Computed values

hybrid DFT (HSE06) predicts that PbBi<sub>5</sub>O<sub>19</sub>N<sub>4</sub>F (P1) has a calculated electronic band gap of 2.36 eV.
DD-r2SCANH with spin-orbit coupling gives SrBi2O6 (P-31m) a calculated electronic band gap of 3.74 eV. In experiments on it, the optical gap is 2.0 eV (diffuse reflectance).
DFT (r2SCAN) gives Ga<sub>2</sub>ZnSc<sub>2</sub> (P4/mbm) a calculated electronic band gap of 0.00 eV.
hybrid DFT (HSE06) gives K2TlBiI4Br2 (P1) a calculated electronic band gap of 2.70 eV.
hybrid DFT (HSE06) predicts that Nb<sub>2</sub>MgO<sub>6</sub> (C2/m) has a calculated electronic band gap of 5.49 eV. In the lab, Nb2MgO6 (Pbcn) shows an optical gap of 4.2 eV (single crystal, 15 K, optical absorption edge).
hybrid DFT (HSE06) predicts that MoWCr<sub>2</sub>Ba<sub>4</sub>O<sub>12</sub> (R-3m) has a calculated electronic band gap of 0.82 eV.
hybrid DFT (HSE06) gives Cr<sub>2</sub>KCl<sub>6</sub> (P-31m) a calculated electronic band gap of 0.57 eV.
mBEEF gives Ni8Ag (I4/mmm) a calculated electronic band gap of 0.00 eV.
WC predicts that TaCu<sub>3</sub>S<sub>2</sub>Te<sub>2</sub> (Cmm2) (under 6 GPa pressure) has a calculated electronic band gap of 1.03 eV.
hybrid DFT (HSE06) predicts that K3Zn2F7 (I4/mmm) (+2.4% biaxial strain in the (100) plane) has a calculated electronic band gap of 6.46 eV.
hybrid DFT (HSE06) gives CuPt-ordered Ga<sub>0.5</sub>Al<sub>0.5</sub>As a calculated electronic band gap of 1.72 eV.
DFT (LDA) gives C<sub>2</sub>Br<sub>3</sub>N (Cmc2<sub>1</sub>) (under 3 GPa pressure) a calculated electronic band gap of 2.36 eV.